{"formula": "InAl₂As₂Bi", "sg": "P3m1", "xc": "mTASK", "computed band gap [eV]": 0.75}
{"formula": "Mo₂Al intermetallic", "sg": "P3̄m1", "xc": "HSE06", "computed band gap [eV]": 0.00}
{"formula": "RaSnF₆ (radium tin fluoride)", "sg": "R3̄", "case": "at 12 GPa", "xc": "HSE06", "computed band gap [eV]": 7.86}
{"formula": "CsPO₃ (cesium metaphosphate)", "sg": "Cmce", "xc": "r2SCAN", "computed band gap [eV]": 5.89}
{"formula": "Fr₄PuO₅ (francium plutonium oxide)", "sg": "I4", "xc": "HSE06", "computed band gap [eV]": 3.11}
{"formula": "La₆AgIn₃Se₁₄ (lanthanum silver indium selenide)", "sg": "P3", "xc": "HSE06", "computed band gap [eV]": 2.26}
{"formula": "NbMoWReSe8", "sg": "Pmm2", "case": "+0.75% biaxial strain in the (010) plane", "xc": "HSE12", "computed band gap [eV]": 0.00}
{"formula": "SnHgSe₂ (tin mercury selenide)", "case": "nanosheet", "xc": "HSE06@PBE", "computed band gap [eV]": 0.93}
{"formula": "PdRhLaSbAs", "sg": "P4/nmm", "xc": "HSE06", "computed band gap [eV]": 0.00}
{"formula": "K₂NpPuBr₈ (potassium neptunium plutonium bromide)", "sg": "P1̄", "xc": "HSE06", "computed band gap [eV]": 2.68}
{"formula": "CuBaSbSe₃", "sg": "P2₁/m", "xc": "HSEsol", "computed band gap [eV]": 1.36}
{"formula": "Sr2Pb3Si3O11", "sg": "P-6", "xc": "HSE06", "computed band gap [eV]": 4.18}
{"formula": "Ba7Pt5", "sg": "C2/m", "xc": "r2SCAN", "computed band gap [eV]": 0.00}
{"formula": "Bi₁₆NiTi₁₅O₅₆ (bismuth nickel titanium oxide)", "sg": "C2", "xc": "HSE06", "computed band gap [eV]": 2.11}
{"formula": "KLiMgTe₂ (potassium lithium magnesium telluride)", "sg": "I4̄m2", "xc": "RS-DDH", "computed band gap [eV]": 3.40}
{"formula": "SrMgCu₂As₂ (strontium magnesium copper arsenide)", "sg": "P3̄m1", "xc": "r2SCAN", "remark": "doubtful: so small a gap may close between the k-points", "computed band gap [eV]": 0.08}
{"formula": "Zr₂TiS₆ (zirconium titanium sulfide)", "sg": "C2/m", "case": "nanosheet, 1 layer", "xc": "HSE06+D3", "computed band gap [eV]": 1.52}
{"formula": "Bi₂ZnTiO₆ (bismuth zinc titanate)", "sg": "Cm", "xc": "HSE06", "computed band gap [eV]": 2.62}
{"formula": "LaScPd2", "sg": "P4/mmm", "case": "(110) surface, 4.8 Å film", "xc": "HSE06", "computed band gap [eV]": 0.00}
{"formula": "rock-salt zirconium nitride", "xc": "PBEsol", "computed band gap [eV]": 0.00, "experiment": "band gap = 0 eV (a metal, no gap)"}
{"formula": "Cs₄MnF₆ (cesium manganese fluoride)", "sg": "R3̄c", "xc": "HSE06", "computed band gap [eV]": 4.54}
{"formula": "wolframite-type NiMoO4", "sg": "P2/c", "case": "spins up-up-down", "xc": "N12-SX", "computed band gap [eV]": 2.50, "experiment": "NiMoO4 (P2/c): band gap = 1.7 eV (polycrystal, 295 K, optical reflectance edge)"}
{"formula": "C₂₅H₃₁O₂Rh", "sg": "P1", "xc": "HSE06", "computed band gap [eV]": 3.49}
{"formula": "Cs₂ZrO₃ (cesium zirconate)", "sg": "Cmcm", "xc": "HSE06", "computed band gap [eV]": 5.42}